compound  symmetry  case  lab value  theory  result
Cd2ZnS3  Imm2  -  -  GLLB-SC  calculated lowest direct bandgap 2.629 eV
Y4Sc2InGaN8  No. 6  -  -  PET-OMat-S (machine-learned potential)  formation energy -1.30 eV/atom
CaCu2CdZn2  No. 65  -  -  r2SCAN  V/N 17.4 Å^3/atom
GaAl2N3  No. 156  -  GaAl2N3 (alloy, P63mc): band gap = 4.87 eV (film, optical transmittance and reflectance)  PBEsol  calculated band gap 2.95 eV
LuSnSbO6  No. 149  temperature: 300, carriers: electrons, doping: 19  -  AMSET in r2SCAN with spin-orbit coupling  μe (AMSET, 300 K) 86 cm²/(V s); n-type Seebeck coefficient S (10¹⁹ cm⁻³, 300 K, AMSET) -142 uV/K; n-type PF_max at 300 K calculated with AMSET 3.2 μW/(cm K²)
HgTeO4  P2/c  -  -  HSE06  calculated band gap 2.26 eV
MgZn2N2  No. 164  -  -  HSE06  calculated smallest direct gap 1.45 eV; density ρ 5.56 g cm⁻³
HfTi3Si4  No. 47  +1% (010) biaxial strain  -  PET-MAD-S 1.6 (machine-learned potential)  strain energy per atom 1.538 meV atom⁻¹; mean biaxial stress (tension positive) 1.566 GPa
half-Heusler LiCdAs  No. 216  -  -  PBEsol  formation energy -0.46 eV/atom
CoFe2O4  No. 74  -  CoFe2O4 (inverse spinel, Fd-3m): density = 5.29 g/cm³ (298 K, X-ray density)  HSE06  calculated smallest direct gap 2.17 eV; density ρ 5.31 g cm⁻³; energy above the convex hull of competing phases -34 meV atom⁻¹
Li2PtGa  No. 216  -  volume = 13.97 Å³/atom (diffraction)  LDA  V/N 13.1 Å^3/atom
LiAsTe2  No. 166  -  -  HSE06+D3  formation energy -0.41 eV/atom
delafossite AgRhO2  -  -  -  r2SCAN+rVV10  density ρ 8.00 g cm⁻³; energy above the convex hull of competing phases 10 meV atom⁻¹; E_coh 4.41 eV/atom
CoH  P63/mmc  -  -  PBE  density ρ 7.81 g cm⁻³; energy above the convex hull of competing phases 50 meV atom⁻¹; E_coh 3.60 eV/atom; electronic density of states at the Fermi level N(EF) 0.82 per eV per atom
PdAuPb  Pnma  -  -  r2SCAN  density ρ 14.12 g cm⁻³; E_coh 3.62 eV/atom; electronic density of states at the Fermi level N(EF) 0.31 per eV per atom
Fe5HfS8  No. 166  -  -  r2SCAN linear response, Monte Carlo  TC (linear response) 444 K